First ionisation energy
- lutetium: 5.43 eV
- hafnium: 6.83 eV
- tantalum: 7.55 eV
- tungsten: 7.86 eV